How well do first-principles methods describe epsilon-FeSi (P213)?

Band gap. Calculations give 1.47 eV with HSE06, 0.33 eV with r2SCAN+D3, 0.15 eV with PBE, 0.16 eV with BLYP, 0.28 eV with GW (G₀W₀@PBE), 0.00 eV with GLLB-SC, on the r2SCAN structure, 0.30 eV with r2SCAN+SOC, 0.24 eV with OFR2, 0.37 eV with mBJ, 0.17 eV with N12, 1.96 eV with PBE0, 1.40 eV with HSEsol, 0.12 eV with LDA and 0.13 eV with PBEsol. Experiment gives 0.06 eV (ε, B20), 0.07 eV (cubic B20, single crystal, infrared reflectivity), 0.07 eV (cubic B20, single crystal, 10 K, infrared reflectivity with Kramers-Kronig analysis) and 0.06 eV (B20 cubic chiral, single crystal, electrical resistivity).

Density. Calculations give 6.26 g/cm³ with r2SCANh, 6.335 g/cm³ with PBE, 6.621 g/cm³ with HSE06, 6.69 g/cm³ with LDA, 6.4 g/cm³ with r2SCAN+rVV10, 6.36 g/cm³ with r2SCAN and 6.518 g/cm³ with PBEsol. In the lab it is 6.2 g/cm³ (ε (cubic), 300 K), 6.16 g/cm³ (X-ray) and 6.17 g/cm³.

C44. Calculations give 161.5 GPa with PBEsol, 132 GPa with HSE06, 88.4 GPa with SevenNet-l3i5 (machine-learned potential), 162 GPa with vdW-DF-cx, 137 GPa with PBE0, 151 GPa with revPBE, 152 GPa with PBE, 178.2 GPa with LAK, 171 GPa with LDA, 176 GPa with revTPSS, 120 GPa with B3LYP, 144 GPa with HSEsol, 168 GPa with PBE+D3 and 140 GPa with r2SCAN. Measurements give 125.2 GPa (single crystal, 300 K).

Entropy at 300 K. Calculations give 39.68 J/(K mol FeSi) with PET-OMAD-S (machine-learned potential), 36.76 J/(K mol FeSi) with PBEsol and 35.08 J/(K mol FeSi) with r2SCAN. Measurements give 11 cal/(mol K) (standard entropy, 298 K) and 11 cal/(mol K) (standard entropy, ε, 298 K).

Heat capacity at 300 K. Calculations give 43 J/(K mol FeSi) with PBEsol, quasi-harmonic to first order, at constant pressure, with the electrons' part, if any, 41.48 J/(K mol FeSi) with PBEsol, 42.4 J/(K mol FeSi) with PET-OMAD-S (machine-learned potential), 43.6 J/(K mol FeSi) with r2SCAN, quasi-harmonic to first order, at constant pressure, with the electrons' part, if any and 40.92 J/(K mol FeSi) with r2SCAN. Measurements give 11.6 cal/(mol K) (heat capacity, 293 K), 11.4 cal/(mol K) (heat capacity, 298 K) and 49.2 J/(mol K) (heat capacity, 298 K).

Shear modulus. Calculations give 138 GPa with revPBE, 145 GPa with BEEF-vdW, 168 GPa with revPBE+D3, 139.5 GPa with PBE, 150 GPa with vdW-DF-cx, 167 GPa with revTPSS, 144 GPa with vdW-DF3-opt2, 150.3 GPa with PBEsol, 122 GPa with HSE06, 158 GPa with LDA, 134 GPa with r2SCAN, 127 GPa with PBE0, 143 GPa with rev-vdW-DF2 and 145 GPa with HSE06+D3. In the lab it is 116.5 GPa (ultrasonic interferometry with synchrotron X-rays).